First-principles data

Calculations on Mg6CuZn (space group I4/mmm) with r²SCAN yield a volume of 19 Å3/atom. Calculations on UAsTe (space group P4/nmm) ((001) plane strained biaxially by +1.5%) with r²SCAN yield a volume of 27 Å3/atom. When unstrained UAsTe (P4/nmm) is measured, the volume is 25.36 Å³/atom (diffraction). Calculations on ZnAgAu$_2$ (space group P4/mmm) (at 6 GPa) with r²SCAN yield a volume of 16 Å3/atom. Calculations on SnMnBi$_2$S$_6$ (space group P2$_1$/c) with r2SCAN+rVV10 yield a volume of 22 Å3/atom. With PBE0, we obtain for RuYNaH$_6$ (space group F$\bar{4}$3m) a volume of 9 Å3/atom. Calculations on InYBa$_2$Se$_5$ (space group Cmc2$_1$) with BEEF-vdW yield a volume of 31 Å3/atom. In experiments on it, the volume is 29.37 Å³/atom (153 K, diffraction). With EAM (force field), we obtain for Ni$_3$Pt (space group P6$_3$/mmc) a volume of 11 Å3/atom. With HSE06, we obtain for SnZn$_2$Se$_4$ (space group P$\bar{4}$2m) a volume of 26 Å3/atom. Calculations on Ni$_2$BiBP$_2$O$_{10}$ (space group P2$_1$/m) with r2SCAN+U yield a volume of 11 Å3/atom. When it is measured, the volume is 10.81 Å³/atom (293 K, diffraction). Calculations on B2 RuV (at 12 GPa) with BLYP yield a volume of 13 Å3/atom. When RuV (Pm-3m) at ambient pressure is measured, the volume is 13.50 Å³/atom (diffraction). Calculations on molybdenum mononitride (space group P6$_3$/mmc) ((10$\bar{1}$0) plane strained biaxially by -2.4%) with PBEsol yield a volume of 10 Å3/atom. In experiments on unstrained MoN (P63mc), the volume is 10.01 Å³/atom (diffraction). With PBEsol, we obtain for Pt$_9$MnSc$_2$ (space group I4/mmm) (I4/mmm ordered phase, 56% dissimilar pairs) a volume of 15 Å3/atom.